Calculated properties

| Compound | Symmetry | Case | experiment | Functional | Remark | Result |
|---|---|---|---|---|---|---|
| Cd(0001) in contact with PtSi(210) (MnP type) | - | - | - | r2SCAN+rVV10 | - | reversible work per unit area to separate the interface into two free surfaces 1.63 J/m²; work of adhesion (capped at twice the metal surface energy) 0.92 J/m²; wetting angle 0 deg; vertical distance across the interface 1.79 Å |
| Ag2TeS3 | Cc | - | - | r²SCAN | - | Raman shift of the strongest line 353 1/cm; percentage share of the strongest Raman line in the spectrum's area 39; Raman efficiency of the strongest peak 15000 ×10⁻⁹ per cm per sr; differential Raman cross section per unit volume summed over all lines 39000 ×10⁻⁹ per cm per sr; isotropic average of the electronic dielectric tensor 7.87 |
| Cs4Ge(P2Se6)2 | Pca21 | - | - | HSE06 | it relaxed far from the starting structure | E_form -0.7 eV atom⁻¹ |
| ordered Cd₀.₂Zn₀.₈Se | I4̄m2 | - | Cd0.2Zn0.8Se (alloy, zincblende, F-43m): band gap = 2.37 eV (film, 300 K, spectroscopic ellipsometry) | HSE06 | - | calculated band-gap energy 2.1 eV |
| Y4Zr3O12 | P-1 | Co on Zr's site, site 1a at 0 0 0 | - | HSE06 | further charges may be stable | (-/2-) charge transition level above the VBM 2.71 eV; (-/2-) charge transition level below the CBM 3.12 eV |
| AgSnY₂ | Amm2 | - | - | LDA | - | mean atomic volume 25 Å³/atom |
| CoGd₃Ni | C2/m | - | - | r²SCAN | - | number of electrons in occupied 5d states per Gd atom 2.2; normalized first moment of the occupied Gd 5d projected density of states about EF -1.73 eV; number of electrons in occupied 4f states per Gd atom 7.0; normalized first moment of the occupied Gd 4f projected density of states about EF -5.30 eV; number of electrons in occupied 3d states per Co atom 7.8; normalized first moment of the occupied Co 3d projected density of states about EF -2.08 eV |
| MgN₄ScTa₂ | P2/m | - | - | r²SCAN | - | mean Bader charge on magnesium atoms 1.73 e; mean Bader charge on scandium atoms 1.79 e; mean Bader charge on tantalum atoms 2.13 e; mean Bader charge on nitrogen atoms -1.95 e |
| Co₂SiV | P6₃/mmc | double counting: fixed, bands: r2scan, kelvin: 600 | - | r2SCAN+DMFT at 600 K with a fixed double counting, paramagnetic | - | paramagnetic DMFT band gap 0.0 eV; DMFT mass enhancement 1/Z 1.29; DMFT electronic specific heat coefficient per formula unit 9.2 mJ/(mol K²); largest long-time local moment (z component, paramagnetic DMFT) 0.13 μ_B; maximum DMFT instantaneous local moment √⟨m_z²⟩ 1.84 μ_B |
| Ce₃Tl₅ | Cmcm | (111) surface, terminated by Ce over Ce and 3 Tl | - | r²SCAN | - | vacuum work function 3.1 eV |
| CsCe2CuTe4 | Cmcm | - | - | r2SCAN+rVV10 | - | unsigned quadrupole coupling constant (QCC) of Cu 10.6 MHz; position of the highest-frequency peak in the copper NQR spectrum 5.74 MHz |
| K2Na2MgZn3P4 | Fmm2 | - | - | PBEsol+U | - | mean atomic volume 21 Å³/atom |
| a-Se₀.₄₃As₀.₂₉Ge₀.₂₈ | - | - | - | r2SCAN+rVV10 | a learned potential made the glass; this method failed its lab check; its conductivities tend to be low | κ at 300 K in the Allen-Feldman model 0.169 W/m·K; 300 K thermal diffusivity 0.120 mm²/s |
| geikielite (MgTiO3) | R-3 | (0001) surface, ending in Mg over 3 O | - | r²SCAN | - | direction-averaged surface stress (tensile positive) -2.5 N/m |
| 8H-silicon carbide | P6₃mc | Cr on the Si site | - | the study of a defect (r2SCAN, against HSE06's band edges) | - | defect formation energy (DFE) with EF at the center of the band gap, under defect-favoring growth conditions 1.82 eV |
| Ru5Al2 | R-3m | - | - | PBEsol | - | magnetization M 0.2 μB/atom |